First-principles data

Q: What does r2SCAN+rVV10 give for orthorhombic sodium perchlorate [Cmcm, orthorhombic]?
A: The ρ_calc is 2.66 g/cm³ and the cohesive energy of the solid is 3.02 eV/atom.
In experiments on it, the density is 2.52 g/cm³ (orthorhombic) and the cohesive energy is 2.818 eV per atom.

Task: estimate the PBE+D4 result for B₂AsSb [P4̄m2, tetragonal] ((001) plane strained biaxially by +3.6%, remaining dimensions unchanged).
Answer: softest optical mode frequency at q = 0 (negative if unstable) 154.4 cm⁻¹

Task: estimate the HSE06@PBE result for ordered In₀.₅Al₀.₅P [P4̄m2, tetragonal] (uniaxial strain ε = -3.6% along [100]).
Answer: theoretical band gap E_g 1.92 eV
Experiment gives In0.5Al0.5P (alloy, F-43m) a smallest direct gap of 2.69 eV (film, 5 K).

Task: estimate the PET-MAD-S 1.6 (machine-learned potential) result for WRu₂In [Fm3̄m, cubic] (remark: doubtful: the cell is unstable against strain in DFT).
Answer: shear modulus (VRH average) 52.24 GPa, Young's modulus (Voigt–Reuss–Hill average) 145.6 GPa, second-order elastic constant C11 256.4 GPa, second-order elastic constant C12 214.7 GPa, second-order elastic constant C44 94.88 GPa and Poisson's ratio (Hill) 0.394

Q: What does PBE, from the Fermi surface give for Ta2RuPd2 [Immm]?
A: The direction-averaged plasma frequency is 4.57 eV.

Q: What does r²SCAN give for ordered Cs₀.₅Na₂.₅As [P3m1, trigonal]?
A: The theoretical band gap E_g is 0.22 eV.

Q: What does GFN1-xTB (tight binding) give for B₂NP [Amm2, orthorhombic] (remark: without LO-TO splitting)?
A: The highest phonon wavenumber at q = 0 (without LO–TO splitting) is 1351 cm⁻¹.

Task: estimate the HSE result for La₂PdH₃O₂ [C2/m, monoclinic].
Answer: theoretical smallest valence-to-conduction band separation at the same k-point 0.66 eV

Task: estimate the r2SCAN+rVV10 result for lead hafnate (PbHfO₃) [R3c, rhombohedral].
Answer: net magnetic moment μ 0.00 μ_B/atom

Q: What does PBE+D3(BJ) give for a sheet of Sb2SeTe2 (two layers, parallel, Se over Te)?
A: The bilayer binding energy is 0.243 J m⁻².

Task: estimate the r²SCAN result for Mn₃B₁₀ [P1̄, triclinic].
Answer: ρ_calc 4.74 g/cm³, E_hull (compound itself excluded from the hull) 119 meV per atom, cohesive energy of the solid 5.65 eV/atom and DOS at the Fermi level 0.18 per eV per atom

Q: What does DFT-LDA give for a sheet of ordered GaTe₀.₅Se₀.₅ [P3m1, trigonal] (1 monolayer)?
A: The cleavage energy E_cl is 0.16 J m⁻².